First-principles data

At the r2SCAN meta-GGA level, MgBeSi2N4 (space group P21) shows a magnetic moment per atom of 0.0 Bohr magnetons per atom.

According to r2SCAN+rVV10, gallium aluminum hafnium sulfide (GaAlHfS$_{5}$) (space group P-3m1) has a formation enthalpy of -1.3 eV per atom.

According to r2SCAN meta-GGA, KTcO3 (space group Pm-3m) has a density of 5.23 g/cm3, an E$_{coh}$ per atom of 4.93 eV per atom and a DOS at the Fermi level of 0.283 per eV per atom.

According to r2SCAN meta-GGA, Li$_{4}$GaSbO$_{6}$ (space group C2) has a magnetic moment per atom of 0.0 Bohr magnetons per atom.

At the DFT (PBE) level, a neutral Se vacancy (next to 1 Bi and 5 Sb) in a sheet of BiSb3Se2Te4 (20-atom cell) shows an ionization energy of 4.4 eV.

At the DFT (PBEsol) level, the Mg-Ag-Al compound MgAg$_{2}$Al (space group Fm-3m) shows a D(E) averaged from about 0.2 eV below to about 0.2 eV above E$_{F}$ of 0.209 states/eV per atom, an average Fermi velocity of 12.96 10⁵ m/s, a shear modulus (VRH average) of 35.32 GPa, a Hill Young's modulus E$_{H}$ of 94.13 GPa, an elastic stiffness constant C$_{11}$ of 112.0 GPa and an elastic stiffness constant C$_{12}$ of 84.53 GPa.

According to PBEsol+DMFT at 600 K, paramagnetic, cesium vanadium fluoride (CsVF$_{3}$) (space group P6$_{3}$/mmc) (double counting: following, kelvin: 600) has a paramagnetic DMFT band gap of 3.5 eV, a maximum persistent local magnetic moment along one axis in the paramagnetic state (DMFT) of 2.9 μ_B and a max. local √⟨m_z²⟩ (DMFT) of 2.98 μ_B.

At the r2SCAN meta-GGA level, Ni$_{6}$GeTe$_{2}$ (space group I4mm) shows a formation enthalpy of -0.2 eV per atom.

According to r2SCAN meta-GGA, the Gd-Ta-Os compound Gd$_{2}$Ta$_{9}$Os$_{9}$ (space group I4/m) has a formation enthalpy of -0.3 eV per atom.

According to DFT (PBEsol), the Ir-Pt compound IrPt$_{3}$ (space group Pm-3m) has a bulk modulus B of 315 GPa.

According to r2SCAN meta-GGA, potassium tantalum selenide (KTa$_{2}$Se$_{6}$) (space group C2/m) has a formation enthalpy of -0.9 eV per atom.

At the GLLB-SC level, rocksalt barium selenide shows an effective mass of electrons of 0.42 m0.

At the PET-OMAD-S (machine-learned potential) level, yttrium gallium nitride (YGaN$_{2}$) (space group I-42d) shows a lowest optical phonon frequency at Γ (imaginary shown as negative) of 177.0 cm-1.

According to DFT-LDA, barium aluminum tin fluoride (Ba$_{3}$AlSnF$_{5}$) (space group R3m) has a volume of 21 Å3/atom.

Measurements on BaAlGe (P-6m2) find a = 4.351, c = 5.14 Å (experimental lattice constant quoted from Evans et al.). At the DFT (PBEsol) level, barium aluminum germanide (BaAlGe) (space group P-6m2) shows an a-axis length of 4.334 angstrom, a c of 5.066 angstrom, a density of 4.773 g/cm3 and a mean NN distance of 2.855 angstrom.

At the r2SCAN meta-GGA level, barium niobium oxide (Ba$_{2}$Nb$_{5}$O$_{9}$) (space group P4/mmm) shows a solar absorptance of a flat surface of 62 %, a visible light transmission (VLT) at 200 nm film thickness of 0.0 % and a middle principal plasma frequency normalised by the highest of 1.

According to r2SCAN+rVV10, BaAu$_{2}$GeSe$_{4}$ (space group I222) has a volume of 28 Å3/atom.

According to RPBE, ordered Mg$_{0.5}$Cd$_{0.5}$S (space group P3m1) (+3% uniaxial strain along [0001]) has a theoretical smallest direct gap of 1.948 eV.

At the AM05 level, PtTa$_{4}$C$_{4}$Sn (space group P3m1) (remark: doubtful: it includes the strain energy of another functional's geometry) shows a formation enthalpy of 0.2 eV per atom.

According to r2SCAN+rVV10, Cs2MgFe(CN)6 (space group Fm-3m) (no spin) has a density of 3.02 g/cm3 and an E$_{coh}$ per atom of 5.64 eV per atom.

Experiment gives LuB2 (P6/mmm) a volume of 11.26 Å³/atom (diffraction). At the DFT-LDA level, AlB2-type lutetium diboride shows a volume of 11 Å3/atom.

In the lab, AuSn4 (Aea2) shows a density of 8.931 g/cm³ (297.8 K, specific gravity of alloy at this composition). At the r2SCAN+rVV10 level, AuSn4 (space group P4/mcc) shows a density of 9.01 g/cm3, an E$_{compound}$ − E$_{competing}$ phases of 130 meV atom⁻¹, an E$_{coh}$ per atom of 3.47 eV per atom and a DOS at the Fermi level of 0.42 per eV per atom.

At the DFT (PBEsol) level, yttrium cadmium oxide (Y$_{3}$CdO) (space group Pm-3m) shows a volume of 21 Å3/atom.

According to HSE06 hybrid DFT, the K-Na-Bi compound KNa$_{2}$Bi (space group Fm-3m) has a theoretical band gap E$_{g}$ of 0.5 eV.